KNbS5 [P21/c]
functional: a learned potential, harmonic, at constant volume, without any electrons' part, on a structure that the potential relaxed and DFT didn't
harmonic vibrational heat capacity at T = 298 K using a machine-learning force field (MLFF): 154.7 J/(mol K)

CsClO4 [P63]
functional: a learned potential, harmonic, at constant volume, on a structure that the potential relaxed and DFT didn't
harmonic vibrational heat capacity at T = 298 K using a machine-learning force field (MLFF): 102.0 J/(mol K)
measured: CsClO4 (Pnma): heat capacity 108.3 J/(mol K) (298.15 K, evaluated compilation)

Ta18WGe11 [No. 5], element: W
functional: a learned potential, harmonic, at constant volume, without any electrons' part, on a structure that the potential relaxed and DFT didn't
harmonic vibrational heat capacity at T = 298 K using a machine-learning force field (MLFF): 705 J/(mol K)

YCoB2O6 [P212121]
functional: PET-MAD, harmonic, at constant volume, on a structure that the potential relaxed and DFT didn't
harmonic vibrational heat capacity at T = 298 K using a machine-learning force field (MLFF): 148 J/(mol K)

YGa3O6 [P42/nmc]
functional: PET-MAD, harmonic, at constant volume, on a structure that the potential relaxed and DFT didn't
harmonic vibrational heat capacity at T = 298 K using a machine-learning force field (MLFF): 190 J/(mol K)

SrScZrN3 [No. 44]
functional: PET-MAD, harmonic, at constant volume, on a structure that the potential relaxed and DFT didn't
harmonic vibrational heat capacity at T = 298 K using a machine-learning force field (MLFF): 119.4 J/(mol K)

AuRhGe2S6 [Pc]
functional: PET-MAD, harmonic, at constant volume, on a structure that the potential relaxed and DFT didn't
harmonic vibrational heat capacity at T = 298 K using a machine-learning force field (MLFF): 220 J/(mol K)

ScTiPt2 [P21/m]
functional: PET-MAD, harmonic, at constant volume, on a structure that the potential relaxed and DFT didn't
harmonic vibrational heat capacity at T = 298 K using a machine-learning force field (MLFF): 94.4 J/(mol K)

LiBa3GaP2H2S [Pmm2]
functional: a learned potential, harmonic, at constant volume, without any electrons' part, on a structure that the potential relaxed and DFT didn't
harmonic vibrational heat capacity at T = 298 K using a machine-learning force field (MLFF): 198 J/(mol K)

YBiSnO6 [P321]
functional: PET-MAD, harmonic, at constant volume, on a structure that the potential relaxed and DFT didn't
harmonic vibrational heat capacity at T = 298 K using a machine-learning force field (MLFF): 174.6 J/(mol K)

VPt2Al3 [No. 12]
functional: PET-OMat, harmonic, at constant volume, on a structure that the potential relaxed and DFT didn't
harmonic vibrational heat capacity at T = 298 K using a machine-learning force field (MLFF): 136.2 J/(mol K)

ZrTa3C4 [I4/mmm], element: Ta
functional: a learned potential, harmonic, at constant volume, without any electrons' part, on a structure that the potential relaxed and DFT didn't
harmonic vibrational heat capacity at T = 298 K using a machine-learning force field (MLFF): 145.6 J/(mol K)